Computed values

Calculations on PbPtTe (P213) (element: Te) with PBEsol, harmonic yield an ω_upper/ω_lower for the first phonon band gap (PBEsol, 1 if none) of 1.13, a PBEsol zero-point energy of 20.3 meV per atom, a phonon entropy at 298 K calculated with the PBEsol functional of 130.2 J/(mol K), a phonon band centre of the Te sublattice (DFT-PBEsol) of 130 cm-1, a PBEsol average force constant of tellurium of 138 N/m and a one-dimensional root mean square displacement of tellurium atoms at 0 K (PBEsol) of 0.0347 Å.
Calculations on Hf2CN (R-3m) with PBEsol, harmonic yield an ω_upper/ω_lower for the first phonon band gap (PBEsol, 1 if none) of 1.99, a PBEsol zero-point energy of 64.4 meV per atom and a phonon entropy at 298 K calculated with the PBEsol functional of 83.6 J/(mol K).
Calculations on orthorhombic CaTiO3 with PBEsol, harmonic yield an ω_upper/ω_lower for the first phonon band gap (PBEsol, 1 if none) of 1.32, a PBEsol zero-point energy of 62.9 meV per atom and a phonon entropy at 298 K calculated with the PBEsol functional of 96.5 J/(mol K). When it is measured, the standard entropy is 93.65 J/(mol K) (298.15 K, evaluated compilation).
With PBEsol, harmonic, we obtain for ThC (No. 164) an ω_upper/ω_lower for the first phonon band gap (PBEsol, 1 if none) of 1.05, a PBEsol zero-point energy of 39.7 meV per atom and a phonon entropy at 298 K calculated with the PBEsol functional of 59.8 J/(mol K). Experiment gives ThC (Fm-3m) a standard entropy of 59 J/(mol K) (298 K).
Calculations on Y2Ru3Ge5 (No. 72) (element: Y) with PBEsol, harmonic yield an ω_upper/ω_lower for the first phonon band gap (PBEsol, 1 if none) of 1.03, a PBEsol zero-point energy of 31.9 meV per atom, a phonon entropy at 298 K calculated with the PBEsol functional of 325 J/(mol K), a phonon band centre of the Y sublattice (DFT-PBEsol) of 134 cm-1, a PBEsol average force constant of yttrium of 102 N/m and a one-dimensional root mean square displacement of yttrium atoms at 0 K (PBEsol) of 0.0394 Å.
Calculations on Sr2BiVO6 (No. 36) with PBEsol, harmonic yield an ω_upper/ω_lower for the first phonon band gap (PBEsol, 1 if none) of 1.08, a PBEsol zero-point energy of 58.1 meV per atom and a phonon entropy at 298 K calculated with the PBEsol functional of 251 J/(mol K).
With PBEsol, harmonic, we obtain for IrGe (Pnma) (element: Ge) an ω_upper/ω_lower for the first phonon band gap (PBEsol, 1 if none) of 1, a PBEsol zero-point energy of 29.1 meV per atom, a phonon entropy at 298 K calculated with the PBEsol functional of 71.6 J/(mol K), a phonon band centre of the Ge sublattice (DFT-PBEsol) of 196 cm-1, a PBEsol average force constant of germanium of 178 N/m and a one-dimensional root mean square displacement of germanium atoms at 0 K (PBEsol) of 0.038 Å.